| Compound | Space group | System | measured | Functional | Remark | Result |
|---|---|---|---|---|---|---|
| Co<sub>2</sub>CuGe<sub>2</sub>(11-20) surface | P3m1 | - | - | DFT (r2SCAN) | - | surface energy σ 1.34 J/m² |
| Na<sub>2</sub>Cd<sub>3</sub>Cl<sub>8</sub> | R-3m | - | - | a hybrid's calculation of manganese's light (HSE06 ΔSCF on r2SCAN+U's structure, scaled to measurement) | - | Mn²⁺ emission energy 1.897 eV |
| Ni<sub>7</sub>GaSb<sub>2</sub>As<sub>2</sub> | I4/mmm | - | - | DFT (r2SCAN) | - | R at λ = 450 nm 59 %; R at λ = 550 nm 64 %; R at λ = 633 nm 65 %; R at λ = 650 nm 66 % |
| Ag<sub>2</sub>CoV<sub>2</sub>Se<sub>6</sub> | C2/m | - | - | hybrid DFT (HSE06) | - | calculated electronic band gap 0.69 eV |
| Ni12RhGe3 | P4/mmm | - | - | DFT (r2SCAN) | - | Drude plasma energy ħΩ_p 2.66 eV; Fermi-surface rms average of v<sub>F</sub> 1.99 ×10⁵ m/s; λ × ρ<sub>0</sub> 17.1 ×10⁻¹⁶ Ω m²; smallest intraband plasma frequency 2.14 eV; ω<sub>p</sub>,max 2.88 eV; product of bulk resistivity and mean free path (ρ<sub>0λ</sub>) along the optimal axis 14.9 ×10⁻¹⁶ Ω m² |
| Ga<sub>2</sub>AlN<sub>3</sub> | Imm2 | - | Ga2AlN3 (alloy, P63mc): band gap = 4.09 eV (film, photoluminescence peak) | evGW0 from r2SCAN | - | lowest direct quasiparticle bandgap at the evGW₀ level 4.37 eV |
| Ag3SbS4 | I-42m | - | - | r2SCAN+SOC | The undoped crystal's own electrons and holes change the coefficient by 10 μV/K or more up to 10¹⁹ per cm³ at 600 K and up to 10¹⁹ at 900 K, and the second set's often at heavier doping and lower temperature too. Those values, of which some even have their sign reversed, hang on the gap, and on giving electrons and holes the same relaxation time. r2SCAN usually makes a gap too narrow. HSE06 gives these bands a gap of 1.16 eV | σ/τ at zero doping and T = 300 K 0.00021 ×10¹⁸ per Ω m s; σ/τ at zero doping and T = 600 K 0.064 ×10¹⁸ per Ω m s; σ/τ at zero doping and T = 900 K 0.52 ×10¹⁸ per Ω m s |
| HgC<sub>4</sub>N<sub>3</sub>H<sub>5</sub>Cl<sub>2</sub>(011) surface | P2<sub>1</sub>/m | outermost layer H (out of NH<sub>2</sub>), subsurface H (out of HCl<sub>2</sub>), 2 C (out of C<sub>3</sub>N), CNH (out of HgC<sub>2</sub>N<sub>2</sub>H<sub>2</sub>), CN (out of C<sub>3</sub>N), Cl (out of HCl<sub>2</sub>), NH (out of NH<sub>2</sub>) and H, from the bulk band edges | - | hybrid DFT (HSE06) | - | surface ionization energy 6.07 eV |
| YPdTeO6 | P-31c | - | - | DFT (r2SCAN) | - | ΔE to next VB (same spin) 1.18 eV |
| Mn<sub>6</sub>FeCo<sub>5</sub> | Immm | - | - | DFT (r2SCAN) | - | elastic stiffness constant C<sub>44</sub> 131 GPa; elastic stiffness constant C<sub>55</sub> 78.8 GPa; elastic stiffness constant C<sub>66</sub> 130 GPa |
| C<sub>19</sub>H<sub>9</sub>F<sub>6</sub>O<sub>3</sub>P | R-3c | - | - | r2SCAN+rVV10 | - | VB1–VB2 splitting 0.00 eV |
| Rb<sub>2</sub>GaAs<sub>2</sub> | P2<sub>1</sub>/c | - | - | r2SCAN+rVV10 | - | average atomic basin volume of rubidium from Bader analysis 30.4 Å³; average atomic basin volume of gallium from Bader analysis 22.4 Å³; average atomic basin volume of arsenic from Bader analysis 41.5 Å³ |
| BaRh<sub>3</sub>B<sub>2</sub> | P6/mmm | - | - | DFT (r2SCAN) | - | ε<sub>2</sub>^inter(0.5 eV) 27; ε<sub>2</sub>^inter(0.75 eV) 19; ε<sub>2</sub>^inter(1 eV) 19; ε<sub>2</sub>^inter(1.25 eV) 23; ε<sub>2</sub>^inter(1.5 eV) 21; ε<sub>2</sub>^inter(2 eV) 17 |
| Sc3VC3 | Cmcm | - | - | DFT (r2SCAN) | - | bulk elastic modulus 141 GPa |
| monoclinic HfO2 | P21/c | La on Hf's site next to Lu on Hf's site | - | hybrid DFT (HSE06) | shallow levels aren't counted | lowest stable net charge -2 e |
| Mg<sub>6</sub>AgSn | P4/mmm | - | - | DFT (r2SCAN) | - | ε<sub>2</sub>^inter(3 eV) 8.9; ε<sub>2</sub>^inter(5 eV) 1.6 |
| V<sub>2</sub>Ir<sub>9</sub>Zn | P4/mmm | Cr-for-vanadium substitution, 1 out of 8 | - | vdW-DF2 | doubtful: it includes the strain energy of another functional's geometry | substitution energy E<sub>sub</sub> 1.16 eV |
| Ca4NiPt | C2/c | - | - | DFT (r2SCAN) | - | Drude plasma energy ħΩ_p 2.44 eV; Fermi-surface rms average of v<sub>F</sub> 3.52 ×10⁵ m/s; λ × ρ<sub>0</sub> 31.5 ×10⁻¹⁶ Ω m²; smallest intraband plasma frequency 2.16 eV; ω<sub>p</sub>,max 2.77 eV; product of bulk resistivity and mean free path (ρ<sub>0λ</sub>) along the optimal axis 24.7 ×10⁻¹⁶ Ω m² |
| NaAg<sub>2</sub>SbBr<sub>8</sub> | P2/m | - | - | r2SCAN+rVV10 | - | average partial charge on sodium by Bader partitioning 0.87 e; average partial charge on silver by Bader partitioning 0.62 e; average partial charge on antimony by Bader partitioning 1.57 e; average partial charge on bromine by Bader partitioning -0.46 e |
| BaLa<sub>2</sub>MnS<sub>5</sub> | I4/mcm | T = 300 K | - | DFT (r2SCAN) | - | a-axis lattice thermal conductivity 1.3 W/(m K); κ<sub>ph</sub> ∥ b 1.3 W/(m K); κ<sub>L</sub> along c 1.2 W/(m K) |
| ZrTi<sub>3</sub>Si<sub>3</sub>Ge | Pm | - | - | DFT (LDA) | doubtful: it includes the strain energy of another functional's geometry | ΔH<sub>f</sub> -0.82 eV atom⁻¹ |
| MgMnMo2O8 | C2/m | (112) surface | - | r2SCAN+U | - | surface energy σ 0.48 J/m² |
| Mn<sub>6</sub>Zn<sub>2</sub>CN | P4/mmm | - | - | r2SCAN+SOC | - | orbital contribution to the N magnetic moment with spins oriented along the c axis -0.003 μB; N orbital moment for magnetization along the a axis 0.001 μB |
| CdGaWO<sub>5</sub> | C2/c | - | - | r2SCAN+U | - | saturation magnetisation μ_0M_s 0.11 T |